SrMo2O12As2 in P21/c, monoclinic, evaluated at temperature T = 300 K by DFT-r2SCAN → lattice thermal conductivity along the a axis within a single 100 nm grain 2.0 W/m·K, lattice thermal conductivity κL of an individual 100 nm crystallite along the b axis 0.97 W/m·K, κL along c in a single 100 nm grain 1.3 W/m·K
B2 HfCo in Pm-3m by BEEF-vdW → volume 16.0 Å³ per atom; vs expt.: volume 15.84 Å³/atom (diffraction)
Be2CuBaF8 in C2/m, monoclinic by DFT-r2SCAN → electron effective mass me* along the b direction 14 m_0
GaCr3C2 in P63/mmc, hexagonal by r2SCAN with spin–orbit coupling → μ₀M_spin 0.41 T